r2SCAN meta-GGA run on Sc2O2Te [C2/c] finished: crystallographic density D_x = 4.87 g/cc, cohesive energy (E_coh) = 6.24 eV atom⁻¹
r2SCAN meta-GGA run on cubic dirubidium telluride finished: crystallographic density D_x = 3.163 g/cc, average distance from each atom to its closest neighbor = 3.706 Å, unit-cell parameter a = 8.558 Å, mean distance between the tellurium site and the 8 closest atoms = 3.706 Å [measured: a = 8.49 Å (powder); Rb2Te (phase not stated): density 3.62 g/cm³ (pycnometric)]
r2SCAN+rVV10 run on cupric telluride (CuTe) [P6_3/mmc], spin polarization neglected finished: crystallographic density D_x = 6.21 g/cc, cohesive energy (E_coh) = 3.36 eV atom⁻¹, density of states at the Fermi level = 0.461 per eV per atom [measured: CuTe (Pmmn): cohesive energy 578 kJ/mol (heats of formation); CuTe (orthorhombic, Pmmn): density 7.09 g/cm³ (298 K)]
HSE06+D3 run on fcc Rn, starting from the R-3m structure finished: crystallographic density D_x = 4.801 g/cc, average distance from each atom to its closest neighbor = 4.771 Å, unit-cell parameter a = 6.747 Å, shortest interatomic distance involving Rn = 4.771 Å
r2SCAN+rVV10 run on barium hexafluoroantimonate (BaSb2F12) [P-1] finished: crystallographic density D_x = 4.86 g/cc, decomposition energy (negative if stable) = -52 meV atom⁻¹, cohesive energy (E_coh) = 4.17 eV atom⁻¹
r2SCAN+rVV10 run on amorphous Ge14Se56Te30 (remark: a learned potential made the glass) finished: dens. = 4.718 g/cc, elastic modulus = 15.058 GPa, average coordination number Z = 2.353, bond length averaged over all bonds = 2.495 Å, formation energy per atom = -0.033 eV atom⁻¹
r2SCAN+rVV10 run on a-As29Ge22Sb10Te39 (remark: a learned potential made the glass) finished: dens. = 5.389 g/cc, elastic modulus = 26.192 GPa, average coordination number Z = 2.877, bond length averaged over all bonds = 2.636 Å, formation energy per atom = 0.067 eV atom⁻¹
r2SCAN meta-GGA run on Ta3GeC2 [P63/mmc] finished: crystallographic density D_x = 13.54 g/cc, decomposition energy (negative if stable) = 43 meV atom⁻¹, cohesive energy (E_coh) = 7.72 eV atom⁻¹, density of states at the Fermi level = 0.36 per eV per atom
r2SCAN+rVV10 run on La2MgScSiN5 [P-1] finished: crystallographic density D_x = 5.63 g/cc, cohesive energy (E_coh) = 5.93 eV atom⁻¹
r2SCAN meta-GGA run on scandium titanium oxide (Sc2TiO5) [Pnma] finished: crystallographic density D_x = 4.06 g/cc, cohesive energy (E_coh) = 7.00 eV atom⁻¹
HSE06 hybrid DFT run on ordered CuSr0.5Ca0.5MgSiN3 [C2] finished: crystallographic density D_x = 4.328 g/cc, average distance from each atom to its closest neighbor = 1.937 Å, unit-cell parameter a = 5.743 Å, cell length b = 9.840 Å, length of lattice vector c = 6.069 Å, angle between the a and c axes of the conventional cell = 97.07 °
r2SCAN meta-GGA run on Na2Tl5Ag3Mg2Hg2S14 [C2/m] finished: crystallographic density D_x = 6.49 g/cc, decomposition energy (negative if stable) = 82 meV atom⁻¹, cohesive energy (E_coh) = 2.88 eV atom⁻¹, density of states at the Fermi level = 0.10 per eV per atom